Computed values

With HSE06, we obtain for dibismuth triselenide in Cm a theoretical band gap of 0.8 eV. Experiment gives Bi2Se3 (quintuple-layer structure, R-3m) a band gap of 0.3 eV (ARPES).
Calculations on bcc elemental potassium with PET-MAD-S 1.6 (machine-learned potential) yield a volume of 75 Å³ per atom. Experiment gives it a volume of 75.62 Å³/atom (diffraction).
With r²SCAN+U+rVV10, we obtain for MnF2·H2O in Amm2 a density of 3.06 g/cm³ and an energy above competing phases of 7 meV/atom.
With PBE, we obtain for Cd2TiSnO6 in R3 a bulk modulus of 137 GPa.
Calculations on tantalum osmium germanide (Ta4Os2Ge3) in Ima2 with r²SCAN yield a theoretical band gap of 0.0 eV.
With MACE-MPA-0 (machine-learned potential), we obtain for HfZrMo2N4 in P4/mmm a lowest optical phonon at the zone centre (negative if imaginary) of -80.31 cm⁻¹.
With r²SCAN, we obtain for K4Zr6SbTe11 in Pm a formation energy of -1.1 eV per atom.
With r²SCAN, we obtain for bismuth antimonide (Bi2Sb) in P-3m1 an energy above competing phases of 83 meV/atom and a states at Fermi level of 0.51 per eV per atom.